Crystal, Space group, System, Theory, Remark, Result, experimental value
AgMnSe2O6, "P21/c, no. 14", -, r²SCAN, -, largest atomic magnetic moment 3.32 μ_B; spontaneous magnetization 0.00 T; magnetic energy difference ΔE = E_other − EFM (lowest-energy other order) -7 meV per magnetic atom, -
TiNbC2, P4/mmm, -, PET-OMAD-S (machine-learned potential), -, transverse sound velocity vt of the polycrystalline aggregate 4.945 km/s; Debye characteristic temperature from elastic data 746.0 K, -
CaCl2, C2/m, -, HSE, -, calculated min. direct gap 6.83 eV; density ρ 1.83 g cm⁻³; energy relative to the most stable decomposition products 45 meV atom⁻¹, "CaCl2 (Pnnm): band gap = 10.5 eV (single crystal, XPS and quantum yield), density = 2.15 g/cm³ (given as specific gravity)"
IrAsTe, Pca21, -, r2SCAN+rVV10, -, density ρ 11.07 g cm⁻³; cohesive energy (E_coh) 4.90 eV/atom, "IrAsTe (pyrite type, Pa-3): density = 11.19 g/cm³ (298 K, X-ray density)"
Ni2KO4, "P21/m, no. 11", -, r2SCAN+rVV10, the magnetic order is undecided, largest atomic magnetic moment 0.81 μ_B; spontaneous magnetization 0.14 T; magnetic energy difference ΔE = E_other − EFM (lowest-energy other order) 0.0 meV per magnetic atom, -
MgCu3S8, "R-3, no. 148", -, r²SCAN, -, average volume per atom 16.9 Å³/atom, -
C, "R-3m, no. 166", "2D sheet, number of layers: 1", DFT-LDA, -, energy of cleavage 0.15 J/m², -
Al2CoIr(110) slab, "P4/mmm, no. 123", thickness t = 6.2 Å, MACE-MPA-0 (machine-learned potential), -, surface energy γ 2.03 J/m², -
Ca3GeSe4, "Pmn21, no. 31", -, r2SCAN+rVV10, -, highest hole effective mass in any crystal direction 0.30 m_0; VB1–VB2 splitting at the VBM 0.93 eV; minimum energy separation to the next conduction band for states near the CBM 0.15 eV; smallest separation ΔE_min to the next band for near-edge hole states 0.80 eV; magnitude of the exchange splitting of the conduction band edge 0.00 eV; splitting between the spin-up and spin-down valence band maxima 0.00 eV, -
W3Ni, Pm-3m, -, MACE-MPA-0 (machine-learned potential), -, bulk modulus 286 GPa, -
CdMgTe2, "P3m1, no. 156", -, GGA-PBEsol, -, bulk modulus 39 GPa, -
scheelite-type WBaO4, -, -, PET-OMAD-S (machine-learned potential), -, bulk modulus 60 GPa, "bulk modulus = 52 GPa (scheelite, 300 K, powder x-ray diffraction under pressure)"
SnRb2P2, "Ibam, no. 72", temperature: 300, "Boltzmann equation in PET-MAD, on a structure that the potential relaxed and DFT didn't", -, "κC/(κP + κC) at 300 K (phonon BTE, ML potential) 13 %; four-phonon scattering rate normalized to the total rate for heat-carrying phonons at 300 K (BTE with MLP force constants) 17 %; phonon mean free path at which the normalized cumulative κL reaches 0.5 (BTE with an MLFF, T = 300 K) 6.0 nm", -
AlSc3C4, "Immm, no. 71", -, r²SCAN, -, G 136 GPa; modulus of elasticity 323 GPa, -
SbSiTe3, "R-3, no. 148", -, vdW-DF3-opt2, -, net spin moment 0.00 μ_B/atom, -
Ni2La3O6, "I4/mmm, no. 139", -, r²SCAN, the magnetic order is undecided, largest atomic magnetic moment 0.57 μ_B; spontaneous magnetization 0.00 T; magnitude of the spin polarisation P at the Fermi energy 0.0 %; magnetic energy difference ΔE = E_other − EFM (lowest-energy other order) -1 meV per magnetic atom, -
BiAc4Sb3O4, "Cm, no. 8", -, r2SCAN+rVV10, -, net spin moment 0.00 μ_B/atom, -
OsSi4P4, "P1, no. 1", -, r²SCAN, -, net spin moment 0.00 μ_B/atom, -
NiTaRbAs2, "I-4m2, no. 119", -, r²SCAN, -, formation energy from the elements -0.57 eV/atom, -
TmAg2SbS4, C2, -, r2SCAN+rVV10, -, average volume per atom 21.7 Å³/atom, -
DyPd2In, Fm-3m, -, "PBEsol, at 300 K with vibrations", -, V(300 K) from PBEsol including phonons 18.91 Å³/atom, volume = 18.97 Å³/atom (diffraction)
InSBr, "P3m1, no. 156", -, r2SCAN+rVV10, -, density ρ 4.81 g cm⁻³; energy relative to the most stable decomposition products -3 meV atom⁻¹; cohesive energy (E_coh) 3.28 eV/atom, -
epsilon-Tm2S3, -, -, HSE, 4f levels left out, calculated min. direct gap 3.74 eV, -
Pb3Cd2, "I4/mmm, no. 139", -, anisotropic Eliashberg theory in PBEsol, -, anisotropic Eliashberg Tc 4.7 K, -